First-principles data

Calculations on tetragonal Y<sub>2</sub>Cu<sub>4</sub>P<sub>5</sub> in I4/mmm with r²SCAN yield a nearest neighbours (Cu–P) of 2.33 Å, a nearest neighbours (P–P) of 2.66 Å and a nearest neighbours (Y–P) of 2.90 Å.
Calculations on wurtzite-derived zinc silicon nitride with HSE06 with spin-orbit coupling where it matters, at 300 K yield a density-of-states mass of the electrons in HSE06 of 0.35 mₑ.
Calculations on tetragonal Ru<sub>2</sub>RhAl in P4/mmm with LDA (remark: without LO-TO splitting) yield a highest zone-center phonon of 313 cm⁻¹.
Calculations on monoclinic La<sub>2</sub>AgAu in Pm with r²SCAN yield a mean Bader charge (La) of 1.40 e, a mean Bader charge (Ag) of -1.21 e and a mean Bader charge (Au) of -1.60 e.
Calculations on triclinic C<sub>22</sub>H<sub>28</sub>MnN<sub>4</sub>O<sub>6</sub> in P-1 with r2SCAN+rVV10 yield a magnetisation of 0.11 T.
With r²SCAN, we obtain for monoclinic Sc<sub>4</sub>NS in C2/m an interband ε2 (0.5 eV) of 48, an interband ε2 (0.75 eV) of 38, an interband ε2 (1 eV) of 28, an interband ε2 (1.25 eV) of 20, an interband ε2 (1.5 eV) of 19 and an interband ε2 (2 eV) of 13.
Calculations on a neutral zinc-site vacancy in cubic ZnNiCr<sub>4</sub>S<sub>8</sub> in F-43m (Zn-rich) with r²SCAN yield a unrelaxed formation energy of 3.03 eV and a change of net moment of -2 μB.
Calculations on hexagonal Cu<sub>6</sub>WSiS<sub>8</sub> in P6<sub>3</sub>mc with r²SCAN yield a mean Bader basin volume (Cu) of 13.4 Å³, a mean Bader basin volume (W) of 13.5 Å³, a mean Bader basin volume (Si) of 6.3 Å³ and a mean Bader basin volume (S) of 24.5 Å³.
Calculations on a lithium-for-strontium substitution in orthorhombic SrCa<sub>3</sub>Ge<sub>2</sub> in Pmc2<sub>1</sub> (in the growth that favours it most) with r2SCAN with HSE06 band edges yield a formation energy with Fermi level at valence band top (charge 0) of 0.95 eV and a formation energy with Fermi level at valence band top (charge -1) of 0.96 eV.
Calculations on orthorhombic GdCu<sub>2</sub> in Imma with r²SCAN yield a volume of 17.9 Å³ per atom.
Calculations on Zn0.25Cd0.75Se/Cd0.1875Mg0.8125Se on Zn0.25Cd0.75Se(001) with HSE06 + SOC yield an electron barrier from the first layer into the second of 0.818 eV, a hole barrier from the first layer into the second of 0.646 eV, a computed first layer's gap of 1.54 eV and a computed second layer's gap of 3.00 eV.
Calculations on a nitrogen-for-selenium substitution in orthorhombic Cd<sub>2</sub>ZnSe<sub>3</sub> in Imm2 (site 2b at 0 0.5 0.72) with r2SCAN+rVV10 with HSE06 band edges (remark: further charges may be stable) yield a transition level above valence band (0/-1) of 0.11 eV and a transition level below conduction band (0/-1) of 1.59 eV.
Calculations on trigonal copper(I) iodide (CuI) in P3m1 with r2SCAN+rVV10 yield a distance to the next valence band of 0.00 eV.
Calculations on CaB6 in Pm-3m with optB86b-vdW yield an elastic constant C33 of 438 GPa, an elastic constant C44 of 39.3 GPa and an elastic constant C66 of 39.3 GPa.
With r2SCAN+rVV10, we obtain for monoclinic Y<sub>2</sub>FeS<sub>5</sub> in P2<sub>1</sub>/c a density of 4.19 g/cm³, an energy above competing phases of 121 meV/atom and a cohesive energy of 5.23 eV/atom.
Calculations on Cs3Hg2Br7 in Cmmm with r2SCAN+rVV10 shifted to the HSE06 gap yield a refractive index at long wavelengths of 2.09, an electronic permittivity of 4.35, a refractive index at 589 nm of 2.37, a birefringence at long wavelengths of 0.020, a birefringence at 589 nm of 0.142 and an onset of direct absorption at 1 per μm of 1.77 eV.
Calculations on K2SmP2S7 in C2 (at 300 K) with r2SCAN+rVV10 yield a frequency below which heat is carried in 100 nm grains (50%) of 26 cm-1 and a frequency below which heat is carried in 100 nm grains (90%) of 110 cm-1.
Calculations on monoclinic molybdenum oxytrifluoride (MoOF<sub>3</sub>) in Cm with r2SCAN+U+rVV10 and HSE06 yield a static dielectric constant of 13.7.
With r²SCAN, we obtain for hexagonal Y<sub>3</sub>AgGa<sub>3</sub>Ge<sub>2</sub> in P-62m an elastic constant (C11) of 110 GPa, an elastic constant (C12) of 65.9 GPa, an elastic constant (C13) of 58.3 GPa, an elastic constant (C33) of 156 GPa and an elastic constant (C44) of 54.5 GPa.
Calculations on orthorhombic Fe<sub>3</sub>Rh<sub>4</sub>Ir in Pmma with r²SCAN yield a mean Bader basin volume (Fe) of 10.2 Å³, a mean Bader basin volume (Rh) of 15.0 Å³ and a mean Bader basin volume (Ir) of 16.0 Å³.
With r2SCAN+rVV10, we obtain for amorphous Se<sub>0.46</sub>Ge<sub>0.28</sub>Ga<sub>0.26</sub> (remark: a learned potential made the glass) a density of 4.897 g/cm³, a Young's modulus of 45.626 GPa, a mean coordination of 3.323, a mean bond length of 2.471 Å and a formation energy of -0.324 eV/atom.
With vdW-DF3-opt1, we obtain for tetragonal PbMgBiH in P4/nmm a formation energy of 0.05 eV per atom.
With HSE06, we obtain for the (110) surface plane of laurionite-type SrHOI (9.2 Å film) a surface energy of 0.31 J/m².
Calculations on monoclinic Cs<sub>2</sub>PaNpS<sub>4</sub> in P2/m with r2SCAN+rVV10 yield an electrons per atom (filled shells, Np 5f) of 4.2, a band centre from the Fermi level (filled shells, Np 5f) of -1.24 eV, an electrons per atom (filled shells, S 3p) of 4.7 and a band centre from the Fermi level (filled shells, S 3p) of -4.03 eV.
Calculations on Mo2O3 in R-3c with r2SCAN+U yield a bulk modulus of 196 GPa.
Calculations on orthorhombic KGdMnSe<sub>3</sub> in Cmcm with r2SCAN+rVV10 yield a largest spin moment within a sphere of 6.99 μB and a best other order less best altermagnet of -14 meV per magnetic atom.
With r2SCAN+rVV10, we obtain for WC(10-10) on a TiSi(110) substrate a work of separation of 3.49 J/m², a shortest distance across of 1.86 Å and a contact potential of 1.39 eV.
With r2SCAN+rVV10, we obtain for triclinic C<sub>16</sub>H<sub>15</sub>ClN<sub>2</sub>OS in P-1 a nearest neighbours (C–Cl) of 1.74 Å.
With r²SCAN, we obtain for brannerite-type zinc metavanadate a bulk modulus of 61 GPa. As measured, it has a bulk modulus of 129 GPa (monoclinic ambient phase, 300 K, high-pressure synchrotron powder XRD).
With r²SCAN, we obtain for tetragonal Ba<sub>2</sub>Mn<sub>2</sub>OSe<sub>2</sub>F<sub>2</sub> in I4/mmm a field gradient Vzz (Se) of 0.43 ×10²¹ V/m², a field gradient's asymmetry (Se) of 0.00, a field gradient Vzz (F) of 0.93 ×10²¹ V/m² and a field gradient's asymmetry (F) of 0.00.
With r²SCAN, we obtain for cubic Zr<sub>2</sub>CoCu in Fm-3m a unscreened plasma energy of free electrons of 4.63 eV, a lowest plasmon of 14.56 eV, a plasmonic quality −ε1/ε2 at 633 nm of 0.06, a sunlight absorbed by an opaque piece of 45 %, a daylight through a 10 nm film of 33 % and a mean interband ε2 from 800 to 2500 nm of 32.
With HSEsol+SOC, we obtain for monoclinic Lu<sub>2</sub>InSn<sub>3</sub>O<sub>6</sub> in C2/m (-1% biaxial strain in the (010) plane) a computed band gap of 0.00 eV.